{"formula": "Ca2FeAsO6", "sg": "P4mm, #99", "xc": "r2SCAN+U", "shear modulus G [GPa]": 50.8, "tensile modulus [GPa]": 131, "Poisson ratio": 0.28, "mass density [g/cm^3]": 4.25, "bulk modulus under hydrostatic loading [GPa]": 81.0, "universal elastic anisotropy (AU)": 1.8}
{"formula": "PaCu5", "sg": "F-43m, #216", "xc": "r2SCAN", "theoretical direct band gap [eV]": 0.53, "theoretical band gap including spin-orbit coupling [eV]": 0.22}
{"formula": "Co2RhSn3", "sg": "Cmmm, #65", "xc": "r2SCAN", "cobalt 3d occupation number per atom": 7.9, "Co 3d-band center vs. EF (occupied states) [eV]": -1.96, "rhodium 4d occupation number per atom": 8.5, "Rh 4d-band center vs. EF (occupied states) [eV]": -2.96, "tin 5s occupation number per atom": 1.4, "Sn 5s-band center vs. EF (occupied states) [eV]": -7.98}
{"formula": "monoclinic KO3Cl", "sg": "P21/m", "experimental value": "band gap 8.0 eV (reflection and photoemission yield spectra)", "xc": "HSE06", "theoretical energy band gap [eV]": 7.47}
{"formula": "RbPaVO4", "sg": "Imma, #74", "xc": "r2SCAN+U shifted to the HSE06 gap", "refractive index extrapolated to infinite wavelength": 1.96, "high-frequency dielectric constant ε∞": 3.82, "refractive index at 589 nm": 2.03, "optical anisotropy Δn in the long-wavelength limit": 0.138, "optical anisotropy Δn (589 nm)": 0.166, "E_onset (direct absorption, α = 1/μm) [eV]": 2.75}
{"formula": "Co2SbAsS2", "sg": "P21", "xc": "SCAN0", "mixing energy relative to CoAsS and CoSbS in the Pca21 structure [meV atom⁻¹]": 23.79}
{"formula": "Mg2Ge2PBi2As", "sg": "C2, #5", "xc": "PBEsol", "polycrystalline shear modulus in the Voigt-Reuss-Hill approximation [GPa]": 17.07, "Hill-averaged Young's modulus [GPa]": 45.35, "highest zone-center phonon frequency of the computed cell [cm⁻¹]": 343.3, "mixing energy relative to Mg2Ge2PAs3 and Mg2Ge2PBi3 in the C2 structure [meV atom⁻¹]": 27.95, "Poisson's ratio from the Hill-averaged bulk and shear moduli": 0.329, "longitudinal wave velocity of the polycrystalline aggregate [km s⁻¹]": 3.533}
{"formula": "Rb4SSe", "sg": "P4/mmm", "xc": "PBEsol", "elastic modulus C33 [GPa]": 29.18, "elastic modulus C44 [GPa]": 6.46, "Poisson's ratio from the Hill-averaged bulk and shear moduli": 0.302, "longitudinal wave velocity of the polycrystalline aggregate [km s⁻¹]": 2.896, "isotropic aggregate VS [km s⁻¹]": 1.542, "Debye temperature from elastic constants [K]": 150.3}
{"formula": "film of C15 YPt2(111) on trigonal SrZn2P2(0001)", "xc": "r2SCAN+rVV10 with HSE06 band edges", "remark": "this method failed a lab check: a barrier's change between two metals on one substrate", "n-type Schottky barrier [eV]": 0.845, "p-type Schottky barrier [eV]": 0.600}
{"formula": "Sr4RhO6(10-11) slab", "sg": "R-3c, #167", "case": "top layer O, then 2 Sr, from the bulk band edges", "xc": "HSE06", "surface IP [eV]": 3.36}
{"formula": "NaLaZr2O6", "sg": "R3", "case": "-1.5% uniaxial strain along [1-100]", "xc": "PET-MAD-S 1.6 (machine-learned potential)", "volume per atom [Å3/atom]": 13.5}
{"formula": "ZnCdTe2", "sg": "P-4m2, #115", "case": "-3% [110] uniaxial strain", "xc": "LDA", "me* [mₑ]": 0.06}
{"formula": "MgZnSn2As4", "sg": "I-4", "xc": "r2SCAN+rVV10 shifted to the HSE06 gap", "theoretical absorption onset relative to the band gap [eV]": 0.07, "E_onset (direct absorption, α = 10/μm) [eV]": 2.09, "direct contribution to the absorption coefficient at 589 nm [per μm]": 10, "ideal PCE at 0.5 μm absorber thickness (direct transitions only) [%]": 28.5}
{"formula": "Ag3NbTe4", "sg": "P-43m, #215", "case": "temp. 300 K", "xc": "r2SCAN+rVV10", "κph [W/(m·K)]": 2.8, "lattice thermal conductivity κ_pure of isotopically pure material [W/(m·K)]": 2.8, "lattice thermal conductivity at a grain size of 100 nm [W/(m·K)]": 1.3, "lattice thermal diffusivity αL [mm²/s]": 2.2, "isochoric heat capacity per unit volume [MJ/(m³ K)]": 1.26, "heat-capacity-weighted anharmonic phonon linewidth as a percentage of frequency": 2.3}
{"formula": "InAlSe2", "sg": "I4/mcm", "case": "holes", "xc": "HSE06 + SOC", "Seebeck coefficient at 300 K and a carrier concentration of 1e+18 cm⁻³ [μV K⁻¹]": 2, "Seebeck coefficient at 300 K and a carrier concentration of 1e+19 cm⁻³ [μV K⁻¹]": 3, "Seebeck coefficient at 300 K and a carrier concentration of 1e+20 cm⁻³ [μV K⁻¹]": 9, "Seebeck coefficient at 300 K and a carrier concentration of 1e+21 cm⁻³ [μV K⁻¹]": 35}
{"formula": "CsAg2OCl", "sg": "P4/mmm", "xc": "LDA", "formation enthalpy [eV/atom]": -0.84}
{"formula": "CsLiAm2O4", "sg": "Cmcm, #63", "xc": "r2SCAN", "cesium 5p occupation number per atom": 5.8, "Cs 5p-band center vs. EF (occupied states) [eV]": -9.57, "americium 6d occupation number per atom": 1.3, "Am 6d-band center vs. EF (occupied states) [eV]": -4.32, "americium 5f occupation number per atom": 6.3, "Am 5f-band center vs. EF (occupied states) [eV]": -1.00}
{"formula": "BaAgCrTe3(001) slab", "sg": "P21/m, #11", "case": "t_film = 9.5 Å", "xc": "PBEsol", "mean NN distance [angstrom]": 2.838, "distance between the top and bottom atomic planes of the slab [angstrom]": 7.385, "minimum atomic pair distance r_min [angstrom]": 2.678}
{"formula": "a-Co-Ta-Si (18 at.% Ta and 15 at.% Si, balance Co)", "xc": "r2SCAN", "remark": "a learned potential made the glass; some cells are partly ordered; this method failed its lab check", "lattice thermal conductivity κL at 300 K [W/(m·K)]": 0.64}
{"formula": "SrCaCu4Al2", "sg": "P-6m2, #187", "xc": "r2SCAN", "visible light transmission (VLT) through a 10 nm film [%]": 48, "spectral width of the hyperbolic regime [eV]": 0.15, "mean ε2 over 800–2500 nm (interband only, no Drude term)": 13}
{"formula": "Cs3AgTe", "sg": "P63/m, #176", "xc": "HSE12s", "theoretical energy band gap [eV]": 0.00}
{"formula": "BiAs2InSe2Te4", "sg": "Pm, #6", "case": "biaxial ε∥ = +1.5%, (001) plane", "xc": "r2SCAN+rVV10", "volume per atom [Å3/atom]": 29.7}
{"formula": "MgNiGe2O6", "sg": "C2/c", "xc": "r2SCAN+U", "me* [mₑ]": 0.38}
{"formula": "SrCrMn2F8(100) slab", "sg": "Cmmm, #65", "case": "t_film = 7.0 Å", "xc": "AM05", "remark": "not the ground state", "magnetization M [μ_B/atom]": 1.17}